crystal	space group	case	theory	remark	computed E_gap [eV]	measured
Ga(NH2)F2	Amm2, no. 38	-	r2SCAN+rVV10	-	5.26	-
Cd2AsPTe6	Cm, no. 8	+1.5% uniaxial strain along [010]	r2SCAN+D4	-	0.23	-
LaMgNSe	P3m1, no. 156	-	r2SCAN meta-GGA	-	2.77	-
BiCd2O2(AsO4)	Cmc2_1, no. 36	-	HSE06 hybrid DFT	-	3.70	-
LiCo3CrO5	C2, no. 5	-	r2SCAN+U	-	2.46	-
rutile-type SiO2	-	-1% uniaxial strain along [110]	GW (G0W0 from PBE)	-	8.34	unstrained SiO2 (P42/mnm): optical gap = 8.75 eV (single crystal, 290 K, optical absorption threshold)
Fe2CoNiB2	Cm, no. 8	-	WC	-	0.00	-
L12 ScAl3	Pm-3m, no. 221	+1.5% biaxial strain in the (001) plane	DFT-LDA	-	0.00	-
CdZrO3	R3c, no. 161	-	HSE06 hybrid DFT	-	4.22	-
Cs2BaF4	I4/mmm, no. 139	-	HSE06 hybrid DFT	-	7.05	-
NaH2BCO5	P-1	-	HSE06 hybrid DFT	-	7.29	-
CsSnF3	Pm-3m	-	r2SCAN+rVV10	-	1.61	-
rock-salt SrSe	Fm-3m	-	GW (G0W0 from PBE)	-	3.47	band gap = 3.81 eV (NaCl type, single crystal, 2 K, indirect, X conduction band to Γ valence band)
LiVF3	Cmc2_1, no. 36	-	r2SCAN+U	-	2.97	-
BiSbSe3	C2/m, no. 12	-	HSE06 hybrid DFT	doubtful: the step to a band edge, which was taken from another method's bands, may not hold here	0.46	-
C2ON2	Cmcm	-	HSE06 hybrid DFT	-	3.18	-
Zr2VCN2	P3m1, no. 156	-	DFT (PBE)	-	0.00	-
Rb3Mn2OsH9	R-3m	-	HSE06+D3	-	2.79	-
NaLi2As	Fm-3m	-	WC	-	1.10	-
GeTiO4	F-43m	-1.5% biaxial strain in the (001) plane	r2SCAN meta-GGA	-	4.78	-
LiAuS2	C2/m, no. 12	-	HSE06 hybrid DFT	-	0.70	-
KScS2	R-3m, no. 166	-	HSE06 hybrid DFT	-	2.79	-
bcc Li	-	+1.6% biaxial strain in the (001) plane	r2SCAN meta-GGA	-	0.00	unstrained Li (bcc, Im-3m): band gap = 0 eV (a metal, no gap)
SnSb2Te4	-	atomically thin sheet, two layers, parallel, Te over Sb	DFT-LDA	-	0.43	-